Calculated properties

- Li5MnN4 in Pmmn, compare: mixture: DFT (PBEsol) volume in PBEsol 9.72 Å³ per atom, formation energy in PBEsol -0.580 eV per atom
- Heusler LuCu2In in Fm-3m, compare: mixture: DFT (PBEsol) volume in PBEsol 16.75 Å³ per atom, formation energy in PBEsol -0.324 eV per atom [experiment: volume = 17.24 Å³/atom (diffraction)]
- Mo2BC in Cmcm, compare: mixture: DFT (PBEsol) volume in PBEsol 10.17 Å³ per atom, formation energy in PBEsol -0.338 eV per atom